Computed values

dhcp Co (P6_3/mmc) was studied in r²SCAN, where its stiffness coefficient c11 equals 379 GPa, its stiffness coefficient c12 equals 185 GPa, its stiffness coefficient c13 equals 112 GPa, its stiffness coefficient c33 equals 431 GPa and its stiffness coefficient c44 equals 92.0 GPa.

Within r2SCAN+rVV10, monoclinic KClO3 (P2_1/m) is found to have an atomic volume of 16.3 Å^3/atom. As measured, it has a volume of 17.05 Å³/atom (diffraction).